Computed values

| Compound | Space group | Case | Functional | Remark | Result | experiment |
|---|---|---|---|---|---|---|
| ZnSr2Ge2OS6(100) surface | P-421m | outermost layer S, subsurface Sr, from the bulk band edges | DFT-HSE06 | - | surface electron affinity (EA) 3.94 eV | - |
| CuAg3S2 | P1 | - | DFT-r2SCAN | - | effective mass of electrons at an angle of 15° to the normal of the (100) plane 0.26 m_0; electron m* at 11° relative to [011] 0.31 m_0; electron m* at 15° relative to [01−1] 0.52 m_0 | - |
| HfAgRbSeS2 | P21/m | - | r2SCAN+SOC | - | spin-splitting energy ΔE (VB) 0.00 meV; VB spin-splitting coefficient α 0.00 eV Å; spin splitting of the conduction band 0.00 meV; k-linear conduction-band spin-splitting coefficient 0.00 eV Å | - |
| orthorhombic ZrSrO3 | Pnma | niobium atom occupying a zirconium lattice site | DFT-HSE06 | - | E_ZPL (hole capture, initial charge 0) 4.22 eV; lattice relaxation energy for hole capture by the 0 charge state 1.00 eV; average vibrational quantum for hole capture by a center of charge 0 85 meV; lower limit of the Huang-Rhys parameter for hole capture at q = 0 11.8; classical barrier height E_b for nonradiative h⁺ capture at q = 0 2.59 eV; PL band maximum ħω_max for radiative capture of a VBM hole in charge state 0 3.22 eV | - |
| Ta5VC6 | C2/m | neutral V vacancy, V-rich | DFT-r2SCAN | - | unrelaxed formation energy E_f 3.84 eV; change in net magnetisation 1.3 Bohr magnetons | - |
| AlY2ScN4 | P2/m | - | MS2 | - | calculated min. direct gap 0.557 eV | - |
| CoCeC2(010) surface | Cc | thickness t = 10.4 Å | r2SCAN+rVV10 | - | calculated band gap 0.00 eV | - |
| LiAgYCl5 | C2/c | - | r2SCAN+rVV10 | - | electric field gradient V_zz at Y 1.94 ×10²¹ V/m²; EFG asymmetry (Y) 0.77 | - |
| PtBaSi2 | Cmcm | - | DFT-r2SCAN | - | V/N 21.8 A^3/atom | - |
| rutile SnO2 | P42/mnm | nitrogen atom occupying an oxygen lattice site next to a fluorine atom occupying an oxygen lattice site | PBE0 | F_O–N_O(+5) may not be converged; the host may rearrange around F_O–N_O(+5) | transition level (+/5+) above E_v 0.88 eV | - |
| a-In0.4O0.6 | - | nickel interstitial defect | DFT-HSE06 | this method missed its lab check; a learned potential made the glass | standard deviation of the vertical +3 → +2 trap level above the valence band edge, taken over sites 0.30 eV | - |
| rock-salt NbC | Fm-3m | - | revPBE+D3 | - | C33 749 GPa; C44 177 GPa; C66 177 GPa | C44 150 GPa (rock salt, single crystal) |
| ZnSnO2 | C2/m | electrons | r2SCAN+SOC | - | Seebeck coefficient at room temperature and a carrier concentration of 1e+18 cm⁻³ -477 μV/K; Seebeck coefficient at room temperature and a carrier concentration of 1e+19 cm⁻³ -282 μV/K; Seebeck coefficient at room temperature and a carrier concentration of 1e+20 cm⁻³ -114 μV/K | - |
| TiNbGe | P4/nmm | - | DFT-PBEsol | - | formation enthalpy -0.57 eV per atom | - |
| RhNi2S4 | P-1 | - | DFT-HSE06 | - | size of the largest magnetic moment inside any nickel atomic sphere 0.55 Bohr magnetons | - |
| CuAl0.1Sc0.9O2 | R-3m | disordered solid solution | DFT-r2SCAN | - | mean Al–O NN distance 1.95 angstrom; mean Sc–O NN distance 2.11 angstrom | - |
| GeIBr2 | C2/m | at a pressure of 2 GPa | HSE06+D3 | - | lowest zone-center optical phonon frequency (negative if imaginary) 20.93 1/cm | - |
| SnCo6Y12 | Im-3 | Mössbauer hyperfine parameters of 119Sn | DFT-r2SCAN | - | δ_IS (Sn, rel. to CaSnO3 or SnO2) 1.67 mm/s; quadrupolar splitting for Sn 0.00 mm/s | - |
| SnCo2Ni5 | I4/mmm | at a pressure of 5 GPa | DFT-PBEsol | - | calculated band gap 0.00 eV | - |
| tetragonal WSi2 | I4/mmm | - | DFT-r2SCAN | - | V/N 13.4 A^3/atom | volume 13.48 Å³/atom (diffraction) |
| Sc3CuSiS7(11-21) surface | P63 | - | DFT-r2SCAN | perhaps lowered by a distortion | surface energy per unit area 0.65 J m⁻² | - |
| Rb2PoCl6 | I4/m | - | DFT-PBEsol | - | calculated band gap 3.29 eV | - |
| HfScSb | P4/nmm | - | DFT-r2SCAN | - | mean formation energy of a set of vacancies 1.74 eV | - |
| BiIrAs | P21/c | hole carriers | HSE06+SOC | - | Seebeck coefficient at 900 K and a carrier concentration of 1e+18 cm⁻³ 51 μV/K; Seebeck coefficient at 900 K and a carrier concentration of 1e+19 cm⁻³ 175 μV/K; Seebeck coefficient at 900 K and a carrier concentration of 1e+20 cm⁻³ 250 μV/K; Seebeck coefficient at 900 K and a carrier concentration of 1e+21 cm⁻³ 109 μV/K | - |
| C6H6CaCl2N2O | Pc | free carriers (electrons) | HSE06+SOC | - | highest power factor normalised by the relaxation time at room temperature 5.6 ×10¹⁰ W/(m K² s); highest power factor normalised by the relaxation time at 600 K 7.8 ×10¹⁰ W/(m K² s); highest power factor normalised by the relaxation time at 900 K 8.1 ×10¹⁰ W/(m K² s) | - |
| CaAlSiO4F | C2/c | F vacancy | DD-RSH-CAM | - | donor level (0/+) above E_v 6.10 eV; donor ionization energy (0/+) 3.52 eV; acceptor ionization energy (-/0) 6.77 eV; acceptor level (-/0) below E_c 2.85 eV | - |
| BiAu2Ba2 | Immm | - | r2SCAN+rVV10 | - | magnitude of the Bi quadrupole coupling constant 593 MHz; highest zero-field quadrupole resonance frequency of the Bi nuclei 97.8 MHz | - |
| La2NiIr3Al4 | P-4m2 | - | DFT-r2SCAN | - | electric field gradient V_zz at La 3.82 ×10²¹ V/m²; EFG asymmetry (La) 0.31; magnitude of the La quadrupole coupling constant 19.0 MHz; highest zero-field quadrupole resonance frequency of the La nuclei 4.04 MHz; electric field gradient V_zz at Ni 0.31 ×10²¹ V/m²; EFG asymmetry (Ni) 0.00 | - |
| Cd3MgO4 | P-43m | -1.5% [110] uniaxial strain | TPSS | - | calculated min. direct gap 0.497 eV | - |
| Ti10GeBi6 | P-31m | - | DFT-r2SCAN | - | V/N 19.7 A^3/atom | - |
| Na4Au2AsP | Amm2 | - | DFT-r2SCAN | - | V/N 21.9 A^3/atom | - |
| Pb2CaSrTeS3 | Pm | - | DFT-HSE06 | - | formation enthalpy -1.32 eV per atom | - |